Computed values

According to r²SCAN+U, Na3Ce3CrO8 (space group R-3m) (remark: One compound that might be among its lowest competing phases, Ce16O27 (from the Materials Project, space group P1, with 86 atoms in its primitive cell), went uncalculated, so the energy above the hull may be too low) has an E_above_hull of 140 meV atom⁻¹.